Compound  Space group  System  Theory  Remark  Cell volume per atom [A^3/atom]  experimental value
ScAgTe2  No. 115  -  r2SCAN+rVV10  -  31.2  -
NaTl3Np2Te6  C2/m  -  r2SCAN+rVV10  -  34.6  -
UCo4Al  F-43m  -  DFT (PBEsol)  -  12.6  -
Nb2ScB6  No. 191  -  r2SCAN meta-GGA  -  9.4  -
C54H58Ge2  No. 2  -  rVV10  -  9.2  -
CuZr2AsP  No. 156  -  HSE06 hybrid DFT  doubtful: the run may have ended in a false, metastable or unconverged electronic or spin state  17.1  -
Bi3Ca7O2  No. 139  -  r2SCAN+rVV10  -  24.8  -
Ba3PtSn3  C2/m  -  r2SCAN meta-GGA  -  34.5  -
Rh3Li2  R-3m  -  r2SCAN meta-GGA  -  14.2  -
MnNi7As2Te2  I4/mmm  -  r2SCAN meta-GGA  -  15.3  -
Cu3IrMg2  No. 166  -  PET-MAD-S 1.6 (machine-learned potential)  -  14.4  -
ZnCuIrLa  No. 160  -  r2SCAN meta-GGA  -  19.9  -
AlGa3Ni3  No. 160  -  r2SCAN meta-GGA  -  13.0  -
NiMg3O4  No. 221  -  r2SCAN+U+rVV10  -  9.2  -
tantalum heminitride  No. 162  -  r2SCAN+SOC  -  13.3  -
Sn2Cu4S2Te3Se  No. 1  -  r2SCAN meta-GGA  -  24.7  -
PbEu2I6  R-3m  -  r2SCAN+rVV10  -  43.1  -
Pt2MgSi  No. 139  -  PET-OMat-S (machine-learned potential)  -  14.9  -
Nb2Ti7Mn2N9  No. 139  -  r2SCAN meta-GGA  -  10.1  -
Zn2CaO3  No. 156  -  PET-OMat-S (machine-learned potential)  -  14.1  -
La0.238Nd0.762AlO3  No. 221  substitutionally disordered alloy  r2SCAN meta-GGA  -  10.6  -
VSnO2  R-3m  -  HISS  -  13.5  -
Bi2LaO4Cl  No. 123  under biaxial strain of +1% in the (001) plane  DFT (PBEsol)  -  17.6  -
BeCsAsO4  No. 33  -  r2SCAN meta-GGA  -  15.4  volume 15.20 Å³/atom (293 K, diffraction)